Simulation summary

Sc2MgZr (P4mm) was studied in r2SCAN, where its ΔH_f equals 0.02 eV atom⁻¹. In1 Sb2 Se1 (C2/m) was studied in r2SCAN + spin-orbit coupling (remark: The undoped crystal's own electrons and holes change the coefficient by 10 μV/K or more up to 10¹⁹ per cm³ at 300 K, up to 10²⁰ at 600 K and up to 10²⁰ at 900 K, and the second set's often at heavier doping and lower temperature too. Those values hang on the overlap, and on giving electrons and holes the same relaxation time. r2SCAN can close a real gap. HSE06 gives these bands a gap of 0.17 eV), where its Seebeck coefficient at zero doping and 300 K with 1/τ(E) ∝ DOS(E) equals -40 uV/K and its Seebeck coefficient at zero doping and 900 K with 1/τ(E) ∝ DOS(E) equals 28 uV/K. Au3 O2 Rb5 (Pbam) was studied in r2SCAN+rVV10, where its formation energy relative to the convex hull equals 12 meV per atom, its crystal binding energy relative to isolated atoms equals 2.92 eV atom⁻¹, its mass per unit volume equals 6.03 g/cm^3 and its ΔE_f with SOC equals -0.759 eV atom⁻¹. Within r2SCAN+rVV10, aluminum (100) on AgYTe₂ (001) (remark: this method failed a lab check: work of separation) is found to have a work of interfacial separation of 0.54 J/m². Hf1 I2 O1 (R3m) (at 0.5 GPa) was studied in LDA, where its calculated energy band gap equals 0.91 eV. Ge1 Si3 Ta2 (P4/nmm) was studied in PET-OMAD-S (machine-learned potential), where its min. optical phonon freq. at Γ (imag. as negative) equals 110.3 1/cm. Cs4SSe (R-3m) was studied in BLYP+D3, where its calculated min. direct gap equals 2.392 eV. Within r2SCAN+rVV10, CuTaO3 (C2/m) (partner: Au(111)) is found to have an interfacial adhesion work W_adh with Au(111) at the r²SCAN+rVV10 level of 0.81 J/m². the Cd1 Cl4 Zn1 (101) surface (P4̄2m) was studied in r2SCAN+rVV10, where its surface energy γ equals 0.23 J/m². Ag2 S2 Se2 Si1 Zn1 (Fmm2) was studied in EV93, where its harmonic average of the effective mass of holes over crystal directions equals 0.789 m_0. boron subarsenide (0001) on calcium telluride (100), coincidence cell 2 was studied in r2SCAN+rVV10, where its work of interfacial separation equals 0.919 J/m², its minimum distance across the interface d_min equals 2.33 Å and its interfacial dipole energy equals 1.94 eV. substitutional Hf on the Ga site at the Au(001)/β-Ga₂O₃(100) interface (0.71×10¹⁴/cm²) was studied in r2SCAN (remark: the Fermi level reaches a band edge; an idealized interface; this method failed its lab check on Si and Ge), where its ΔΦ_Bn (doped − undoped) equals -0.10 eV. Positive charge carriers (holes) in As1 Au1 Ca1 (P6₃/mmc) was studied in r2SCAN + spin-orbit coupling (remark: The undoped crystal's own electrons and holes change the coefficient by 10 μV/K or more up to 10²⁰ per cm³ at 300 K, up to 10²⁰ at 600 K and up to 10²⁰ at 900 K, and the second set's often at heavier doping and lower temperature too. Those values hang on the overlap, and on giving electrons and holes the same relaxation time. r2SCAN can close a real gap), where its S at carrier concentration 1e+18 cm⁻³ and T = 300 K equals 30 uV/K, its S at carrier concentration 1e+19 cm⁻³ and T = 300 K equals 30 uV/K, its S at carrier concentration 1e+20 cm⁻³ and T = 300 K equals 21 uV/K and its S at carrier concentration 1e+21 cm⁻³ and T = 300 K equals 14 uV/K. Within r2SCAN+U, Cu3 Ge1 O4 (Pmn2₁) is found to have a Cu 3d contribution to N(E_F) in states per eV per Cu atom of 0.15, a Ge 4s contribution to N(E_F) in states per eV per Ge atom of 0.002, a Ge 4p contribution to N(E_F) in states per eV per Ge atom of 0.004 and an O 2p contribution to N(E_F) in states per eV per O atom of 0.042. Hg1 Nd2 O4 (C2/m) was studied in r2SCAN, where its bulk modulus B_0 equals 109 GPa. Within PBEsol, Ge4 Ir7 Ni1 (C2/m) is found to have a ΔH_f of -0.12 eV atom⁻¹. Within r2SCAN, NbCoRhPd (Pmmm) is found to have a largest magnetic moment from the spin density integrated over an atomic sphere of 1.62 μ_B. Within r2SCAN, Cu1 Sc1 Y2 (P4mm) is found to have an average volume per atom of 25.0 A^3/atom. β-V2O5 (P21/m) was studied in r2SCAN+D3(BJ), where its min. optical phonon freq. at Γ (imag. as negative) equals 97.50 1/cm. Within HSE06, Nb1 O6 Ta2 (P4₂/mnm) is found to have a calculated energy band gap of 1.08 eV. Within r2SCAN, wurtz-stannite CZSiS (at 2.5 GPa) is found to have an average volume per atom of 17.4 A^3/atom. Measurements on Cu2ZnSiS4 (Pmn21) at ambient pressure find a volume of 18.26 Å³/atom (296 K, diffraction). Within r2SCAN, a substitutionally disordered alloy of ZrGe₀.₂₅Si₀.₇₅ (Pnma) is found to have an average volume per atom of 17.9 A^3/atom. Ca3 N3 Ta1 (Cmcm) (calculated at 300 K) was studied in r2SCAN, where its phononic part of the thermal conductivity equals 5.8 W/(m·K), its monoisotopic lattice thermal conductivity equals 5.8 W/(m·K), its lattice thermal conductivity κ_L for 100 nm grains equals 3.7 W/(m·K), its lattice heat diffusivity equals 2.9 mm²/s, its isochoric heat capacity per unit volume equals 2.01 MJ/(m³ K) and its heat-capacity-weighted anharmonic phonon linewidth as a percentage of frequency equals 1.9. 1L-PdSe₂/tungsten disilicide (110) was studied in r2SCAN+rVV10 (remark: the sheet didn't stay whole), where its W_ad (unrelaxed) equals 2.798 J/m², its out-of-plane spacing between the 2D layer and the electrode equals 2.57 Å, its work function Φ of the contact equals 4.296 eV and its shift of the vacuum level caused by the 2D overlayer equals 0.873 eV. Li1 N1 Ni1 (Pmc2₁) was studied in r2SCAN shifted to the HSE06 gap, where its index of refraction along a at a wavelength of 589 nm equals 6.48, its refractive index for 589 nm light polarised parallel to the b-axis equals 2.95 and its n_c(589 nm) equals 2.93. C₅H₁₅NO₇P₂ (P1̄) was studied in r2SCAN+rVV10 shifted to the HSE06 gap, where its zero-frequency electronic refractive index equals 1.58, its high-frequency dielectric constant equals 2.49, its 589 nm refractive index equals 1.59, its long-wavelength birefringence equals 0.039, its optical birefringence at 589 nm equals 0.040 and its reciprocal dispersive power equals 76. Within r2SCAN, Co2 Ge1 P1 (P2₁/c) is found to have a ΔH_f of -0.38 eV atom⁻¹. hcp cobalt metal (P6₃/mmc) ([11̄00]–[0001] shear strain: +3%) was studied in LDA, where its density of states within about 0.2 eV of the Fermi energy equals 0.825 states/eV per atom, its average Fermi velocity equals 3.607 10⁵ m/s, its spin polarisation near the Fermi level equals -63.80 %, its largest atomic spin magnetic moment equals 1.606 μ_B, its energy relative to the unstrained structure equals 3.408 meV per atom and its shear stress τ equals 3.551 GPa. Experiment gives unstrained Co (P63/mmc) an ordered moment of 1.72 μB (for Co, 0 K, neutron diffraction). SrSi4O9 (Ama2) was studied in derived from a search for surface states (r2SCAN), where its fraction of the bulk semilocal band gap retained at the surface equals 93 %. The Mg interstitial in AlB2-type zirconium boride (P6/mmm) was studied in r2SCAN (remark: with one B atom pushed out of its site, with the framework broken), where its E_bind (single Mg interstitial) equals -10.07 eV. Within PET-MAD-S 1.6+D3(BJ) (machine-learned potential), CsK2Cl3 (P-3m1) (on the lattice of CsK2Br3) is found to have a min. optical phonon freq. at Γ (imag. as negative) of 44.74 1/cm. Within PBEsol, a (110)-cut slab of N5 Sc1 Zr4 (thickness ≈ 10 Å, indexed as {210} in the underlying cubic cell, C substituted for the outermost N) is found to have an average distance from each atom to its closest neighbor of 2.168 Å, a thickness excluding van der Waals radii of 9.116 Å and a nearest-neighbour distance from a substitution site to the rest of the slab of 2.147 Å.